Calculated properties

PbAgHo (P6₃mc)
functional: r2SCAN meta-GGA
remark: 4f levels left out
formation energy relative to the convex hull: 0.0 meV per atom
total density of states (TDOS) at EF: 0.13 per eV per atom
unenhanced Sommerfeld coefficient γ: 0.90 mJ/(mol K²)
calculated density: 10.89 g/cm³
E_form (SOC): -0.503 eV per atom

pyrite-type platinum diphosphide (PtP2) (Pa3̄)
functional: r2SCAN meta-GGA
300 K volume: 15.75 Å³/atom
mass density at 300 K: 9.03 g/cm³
bulk modulus without zero-point or thermal effects: 192 GPa
bulk modulus at 0 K: 188 GPa
bulk modulus at 300 K: 186 GPa
heat capacity Cp at 300 K: 62.1 J/(mol K)
lab value: volume 15.40 Å³/atom (diffraction), density 9.01 g/cm³

TlNiDy₄ (F4̄3m)
functional: PBEsol+DMFT at 600 K with a fixed double counting
remark: 4f levels left out
share of the density of states projected onto magnetic ions at the poorer gap edge in dynamical mean-field theory (0 if there is no gap or a wide band sets it): 0.00 %
electronic heat capacity coefficient by DMFT: 15.48 mJ/(mol K²)

Hf9TiIn2 (P4/mmm)
functional: r2SCAN meta-GGA
formation energy relative to the convex hull: 28 meV per atom
cohesive energy of the solid: 5.66 eV per atom
total density of states (TDOS) at EF: 0.88 per eV per atom
unenhanced Sommerfeld coefficient γ: 24.8 mJ/(mol K²)
calculated density: 12.15 g/cm³
E_form (SOC): -0.097 eV per atom

Np₂URb₂Te₆ (C2/m)
functional: r2SCAN+rVV10
formation energy relative to the convex hull: 32 meV per atom
cohesive energy of the solid: 4.25 eV per atom
total density of states (TDOS) at EF: 0.09 per eV per atom
unenhanced Sommerfeld coefficient γ: 2.2 mJ/(mol K²)
calculated density: 6.06 g/cm³
E_form (SOC): -1.257 eV per atom

NbLaB₄ (P6/mmm)
functional: PBEsol+DMFT
electronic specific-heat coefficient γ: 2.070 mJ/(mol K²)

Ir₂Sc₇Te₂ (Imm2)
functional: r2SCAN meta-GGA
formation energy relative to the convex hull: 6 meV per atom
cohesive energy of the solid: 5.25 eV per atom
total density of states (TDOS) at EF: 0.57 per eV per atom
unenhanced Sommerfeld coefficient γ: 14.7 mJ/(mol K²)
calculated density: 6.53 g/cm³
E_form (SOC): -0.972 eV per atom

PtBaGe₃ (I4mm)
functional: r2SCAN meta-GGA
formation energy relative to the convex hull: 0.0 meV per atom
cohesive energy of the solid: 4.55 eV per atom
total density of states (TDOS) at EF: 0.31 per eV per atom
unenhanced Sommerfeld coefficient γ: 3.60 mJ/(mol K²)
calculated density: 8.44 g/cm³
E_form (SOC): -0.669 eV per atom

GaGeAsS (P3m1)
functional: r2SCAN+rVV10
S_vib at 50 K: 16.0 J/(mol K)
S_vib at 100 K: 43.2 J/(mol K)
S_vib at 200 K: 91.6 J/(mol K)
S_vib at 298 K: 126.4 J/(mol K)
S_vib at 600 K: 192.8 J/(mol K)
S_vib at 1000 K: 243.2 J/(mol K)

AlCo₆ (R3̄), at 3 GPa
functional: PBEsol+DMFT
electronic specific-heat coefficient γ: 231.70 mJ/(mol K²)

Bi₆La₅Ca (C2/m)
functional: r2SCAN+rVV10
formation energy relative to the convex hull: 35 meV per atom
cohesive energy of the solid: 4.43 eV per atom
total density of states (TDOS) at EF: 0.38 per eV per atom
unenhanced Sommerfeld coefficient γ: 10.7 mJ/(mol K²)
calculated density: 7.63 g/cm³
E_form (SOC): -1.224 eV per atom

Zn₃AgCa₄ (R3̄m)
functional: r2SCAN meta-GGA
formation energy relative to the convex hull: 33 meV per atom
cohesive energy of the solid: 2.19 eV per atom
total density of states (TDOS) at EF: 0.53 per eV per atom
unenhanced Sommerfeld coefficient γ: 10.00 mJ/(mol K²)
calculated density: 3.93 g/cm³